Simulation summary

Calculations on Sr2P2Se6 [#14] with r2SCAN+rVV10 yield a mean atomic volume of 26.7 Å³ per atom. As measured, it has a volume of 26.68 Å³/atom (diffraction).